Experimental results

## PrFe2Ge2 (I4/mmm, 10 atoms per cell, diffraction)
Measured results
unit cell volume: 173.4 Å³, or 17.34 Å³ per atom